DFT results

When cubic Cd3BeTe4 (No. 215) is calculated with HSE06 hybrid DFT, the calculated band-gap energy is 2.1 eV.
When trigonal K2Cd2Si2O7 (No. 162) is calculated with HSE06 hybrid DFT, the calculated band-gap energy is 4.4 eV.
When a random alloy of Sc2Ge0.7Si1.3O7 (No. 12) is calculated with HSE06 hybrid DFT, the calculated band-gap energy is 6.4 eV.
When monoclinic NaTa3O8 (No. 14) is calculated with HSE06 hybrid DFT, the calculated band-gap energy is 5.2 eV.
We ran HSE06 hybrid DFT on Pd (Fm-3m) and found that its calculated band-gap energy is 0.0 eV. Experiment gives Pd (Fm-3m) a band gap of 0 eV (a metal, no gap).
We ran DD-RSH-CAM with spin-orbit coupling on rhombohedral BiInO3 (No. 161) and found that its calculated band-gap energy is 4.5 eV.
When cubic KI (No. 225) (on the r2SCAN+rVV10 structure) is calculated with r²SCAN0, the calculated band-gap energy is 6.1 eV. In experiments on it, the band gap is 6.3 eV (rocksalt, 80 K, direct, Γ15(3/2)-Γ1 interband threshold, optical absorption).
We ran HSE06 hybrid DFT on SrPbTi2O6 (Amm2) and found that its calculated band-gap energy is 3.0 eV. As measured, Pb0.5Sr0.5TiO3 (alloy) has an optical gap of 3.55 eV (film).
We ran r2SCAN meta-GGA on Mo2CrB2 (Immm) and found that its calculated band-gap energy is 0.0 eV.
We ran HSE03 on rhombohedral ZnSc2O (No. 160) and found that its calculated band-gap energy is 0.0 eV.
We ran r2SCAN meta-GGA on orthorhombic LaY14Mg (No. 38) and found that its calculated band-gap energy is 0.0 eV.
We ran HSE06 hybrid DFT on monoclinic K2Na2SiO4 (No. 12) and found that its calculated band-gap energy is 2.0 eV.
When monoclinic Ba2CuAg3O4 (No. 12) is calculated with r²SCANh, the calculated band-gap energy is 2.8 eV.
When orthorhombic CdPbPAs (No. 24) is calculated with HSE06 hybrid DFT, the calculated band-gap energy is 0.0 eV.
When rhombohedral In3GaAl3P7 (No. 160) is calculated with HSE06 hybrid DFT, the calculated band-gap energy is 1.9 eV.
When triclinic Zn3V2O8 (No. 2) is calculated with GW (G0W0 from r²SCAN), the calculated band-gap energy is 4.6 eV. Measurements on Zn3V2O8 (Cmce) find a band gap of 2.96 eV (powder, UV-vis absorption edge with integrating sphere).
When orthorhombic HfVAl (No. 38) is calculated with r2SCAN meta-GGA, the calculated band-gap energy is 0.0 eV.
We ran HSE06 hybrid DFT on orthorhombic Ba2FeSe3 (No. 62) and found that its calculated band-gap energy is 2.5 eV.
We ran r²SCAN+rVV10 on tetragonal Pd5Cd2In (No. 139) and found that its calculated band-gap energy is 0.0 eV.
We ran HSE06 hybrid DFT on monoclinic C5H5NS (No. 14) and found that its calculated band-gap energy is 3.3 eV.
We ran HSE06 hybrid DFT on CaGa2O4 (Fd-3m) and found that its calculated band-gap energy is 4.6 eV.
We ran G0W0 with spin-orbit coupling on orthorhombic Sb2S3 and found that its calculated band-gap energy is 1.9 eV. In experiments on it, the band gap is 1.72 eV (stibnite).
When tetragonal TiNbWAl (No. 99) (at 5 GPa) is calculated with HSE06 hybrid DFT, the calculated band-gap energy is 0.0 eV.
When the tetragonal TiAgAl2(100) surface (No. 119) (3.9 Å film) is calculated with HSE12, the calculated band-gap energy is 0.0 eV.